Calculated properties

Crystal  Space group  Case  Functional  Remark  Result  experiment
YVS4  I41/amd  -  MS2  -  hole eff. mass (directional harmonic avg.) 1.192 m_0  -
melt-quenched amorphous Al28.3Li8.5Ti5.5O57.7  -  -  r²SCAN+rVV10  a learned potential made the glass; this method failed its lab check; its conductivities tend to be low  AF thermal conductivity at 600 K 1.70 W m-1 K-1  -
Rh  Fm-3m  -  DFT-r2SCAN  -  partial DOS of Rh 4d states at EF per eV and Rh atom 1.19  -
MnNiRhPt  Pmmm  -  DFT-r2SCAN  -  DOS at EF with SOC 0.75 per eV per atom; binding energy per atom relative to free atoms (SOC included) 4.88 eV/atom  -
orthorhombic F  Fmmm  -  DFT (LDA)  -  lowest ω_opt(Γ) (< 0 if imaginary) -48.99 cm-1  -
rhombohedral ZnRh4Sc3  R-3m  -  DFT-r2SCAN  -  r2SCAN resistivity of a square wire of width 8 nm at 300 K, including any spin-orbit correction 27.3 μΩ-cm; Drude relaxation time at 300 K (r2SCAN, with any spin-orbit correction) 35.5 fs; electrical resistivity due to phonon scattering at 77 K in the Ziman approximation, using r2SCAN with any correction for spin-orbit interaction 0.97 μΩ-cm; Drude plasma frequency from r2SCAN, SOC-corrected where applicable 4.54 eV; temperature coefficient of resistivity (TCR) due to electron-phonon scattering at 300 K 0.368 % per K; resistivity anisotropy ρ_max/ρ_min (r2SCAN, with any spin-orbit correction) 1.03  -
orthorhombic MnNb5  Cmmm  -  DFT-HSE06  -  mean density of states in a window of roughly ±0.2 eV centred on EF 0.773 states/eV per atom  -
tetragonal InAsS4  I-4  -  r²SCAN+rVV10 and r²SCAN  -  elastic tensor component C11 37.1 GPa; elastic tensor component C12 7.6 GPa; elastic tensor component C13 23.2 GPa; elastic tensor component C33 35.4 GPa; elastic tensor component C44 21.2 GPa; elastic tensor component C66 12.2 GPa  -
tetragonal Pt6ScSb  P4/mmm  -  DFT-r2SCAN  -  interband part of Im ε(ω) at a photon energy of 0.5 eV 23; interband part of Im ε(ω) at a photon energy of 0.75 eV 32; interband part of Im ε(ω) at a photon energy of 1 eV 34; interband part of Im ε(ω) at a photon energy of 1.25 eV 33; interband part of Im ε(ω) at a photon energy of 1.5 eV 32; interband part of Im ε(ω) at a photon energy of 2 eV 31  -
tetragonal IrTa8  I4/mmm  -  DFT-r2SCAN  -  mean density of states in a window of roughly ±0.2 eV centred on EF 0.852 states/eV per atom  -
tetragonal AgCo5Ti4(110)  P4/mmm  8.4-Å-thick slab  DFT-r2SCAN  -  WF 4.35 eV  -
orthorhombic Pd2Ta  Immm  neutral V_Ta center, Ta-rich limit  DFT-r2SCAN  -  defect formation energy (no ionic relaxation) 3.01 eV; total magnetic moment change ΔM 0.0 μB  -
orthorhombic Ba5HB3O9  C222_1  -  DFT-r2SCAN  -  electron effective mass mn* (density of states) 3.2 m_0; effective density of states in the conduction band at 300 K 1.4e+20 per cm³; splitting between the lowest and second-lowest conduction bands 0.16 eV; hole mass 6.1 m_0; hole density-of-states effective mass 5.5 m_0; valence band effective density of states Nv at 300 K 3.2e+20 per cm³  -
orthorhombic Pd5Mo3  Pmm2  -  DFT-r2SCAN  -  mean density of states in a window of roughly ±0.2 eV centred on EF 0.726 states/eV per atom  -
cubic Co2V3SiO  Fd-3m  -  DFT-r2SCAN  -  largest site-resolved magnetic moment 1.24 μB; saturation magnetization 0.62 T; magnitude of the spin polarization at the Fermi level 96 %; magnetic energy difference ΔE = E_other − EFM (lowest-energy other order) 50 meV per magnetic atom  -
LiAlH4  I41/a  -  r²SCAN+rVV10  -  average phonon frequency of the Li atoms 222 cm-1; average phonon frequency of the Al atoms 245 cm-1; average phonon frequency of the H atoms 1059 cm-1  -
orthorhombic Nb8AsP7  Cmm2  neutral As_Nb center (site 2 of 5), 32 atoms per supercell, pure elements as reference  MACE-MPA-0 (machine-learned potential)  -  formation enthalpy 3.50 eV  -
trigonal MgCuNaF6  P312  -  DFT-r2SCAN  -  dNN(Cu–F) 1.89 angstrom; dNN(Mg–F) 1.98 angstrom; dNN(Na–F) 2.31 angstrom  -
orthorhombic PdNa2O2  Immm  -  DFT-r2SCAN  -  hole effective mass along a 1.3 m_0; m*h,∥c 4.8 m_0; hole effective mass along b 7.6 m_0  -
RuPtNi2Al4  P4/mmm  -  r²SCAN+rVV10  -  mean density of states in a window of roughly ±0.4 eV centred on EF 0.365 states/eV per atom  -
MgAl2GeN4  I-42m  temperature: 300, mass of: Ge, mass: 118.7  Boltzmann equation in r²SCAN, with Ge's mass set to 118.7  -  Tr(κph)/3 at T = 300 K from the phonon Boltzmann equation at the r2SCAN level, with one atomic species assigned a different mass 77.41 W m-1 K-1; largest eigenvalue of κ_lat (r2SCAN, phonon BTE, T = 300 K, one element's mass altered) 79.17 W m-1 K-1; minimum over directions of the lattice thermal conductivity κl at 300 K from r2SCAN Boltzmann transport with mass substitution on one element 73.90 W m-1 K-1; ratio of maximum to minimum directional lattice thermal conductivity at 300 K from the Boltzmann transport equation with r2SCAN and an altered atomic mass for one element 1.07; r2SCAN BTE isotope-pure κph at T = 300 K, averaged over directions, with one element assigned a different mass 89.41 W m-1 K-1; mean relative phonon linewidth at 300 K (BTE, r2SCAN, one element's mass changed) 0.26 %  -
monoclinic Zn2CdS3  Cc  Al_Zn center, Wyckoff site 4a, x = 0.0, y = 0.42, z = 0.0  DD-RSH-CAM  -  (0/+1) thermodynamic transition level above the valence band edge 3.43 eV; (0/+1) thermodynamic transition level below the conduction band edge 0.03 eV  -
orthorhombic Zn2Rh3Cr  Cmmm  -  r²SCAN + SOC  -  magnetic anisotropy constant K 0.53 MJ/m³; MCA energy 0.27 meV per magnetic atom  -
double perovskite WCa3O6  -  F_O center, Wyck. 4e, frac. coords [0.26, 0.73, 0.43]  r²SCAN with HSE06 band edges  further charges may be stable  number of unpaired spins in charge state +1 0.00; number of unpaired spins in charge state 0 1  -
tetragonal In(101)/monoclinic As2Se3(010)  -  -  r²SCAN+rVV10  -  closest atomic contact across the interface 3.04 angstrom; interface dipole potential -0.430 eV  -
tetragonal GaVNi2  P4/mmm  -  DFT-r2SCAN  -  partial DOS of Ni 3d states at EF per eV and Ni atom 0.39; partial DOS of V 3d states at EF per eV and V atom 0.88; partial DOS of Ga 4s states at EF per eV and Ga atom 0.018; partial DOS of Ga 4p states at EF per eV and Ga atom 0.15  -
orthorhombic Zn5V  Cmmm  -  DFT-r2SCAN  -  volume per atom 14.0 Å^3/atom  -
tetragonal Cs2GeF2Cl4  I4/mmm  under an applied pressure of 4 GPa  DFT-r2SCAN  -  (V − V0)/V0 -17.35 %  -
rhombohedral Hg3Cu6As4S12  R3  Cu_Hg center, in the growth limit that most favours this defect  r²SCAN with HSE06 band edges  -  E_form at the VBM (q = 0) 0.33 eV; E_form at the VBM (q = -1) 0.37 eV; E_form at the VBM (q = -2) 2.01 eV; E_form at the VBM (q = -3) 3.22 eV  -
4H-Ge  -  uniaxially strained by -2.4% along [11-20]  PET-OMat-S (machine-learned potential)  -  volume per atom 23.6 Å^3/atom  unstrained Ge (Fd-3m): volume = 22.63 Å³/atom (298 K, diffraction)
monoclinic PtRh2Ru3  C2/m  -  DFT-r2SCAN  -  CIELAB lightness L* 91; a* coordinate in CIELAB color space 0.00; CIELAB b* (+ yellow, − blue) 2; C* 2  -
La3IrIn3Sn2  P-62m  -  DFT-r2SCAN  -  formation energy per atom -0.81 eV/atom  -